First-principles data

Formula, Symmetry, System, experiment, Functional, Result
Sr2Pd3AlSn4, P-4m2, -, -, r2SCAN meta-GGA, distance to the convex hull 89 meV/atom; cohesive energy Ec 3.92 eV per atom; density of states at the Fermi energy 0.40 per eV per atom; bare Sommerfeld coefficient 9.5 mJ/(mol K²); ρ 7.05 g/cm^3; E_form (SOC) -0.666 eV per atom
Fe4ZnGaN2, P-6m2, -, -, PBEsol+DMFT, electronic specific-heat coefficient γ 66.728 mJ/(mol K²)
Cd2WMoN4, P-6m2, -, -, PBEsol+DMFT, electronic specific-heat coefficient γ 1.632 mJ/(mol K²)
C54-TiSi2, -, under biaxial strain of -3.6% in the (001) plane, "TiSi2 (Fddd): Sommerfeld coefficient 3.36 mJ/(mol K²) (from 1.6 to 22 K, from the heat capacity, on a single crystal)", PBEsol+DMFT, electronic specific-heat coefficient γ 2.817 mJ/(mol K²)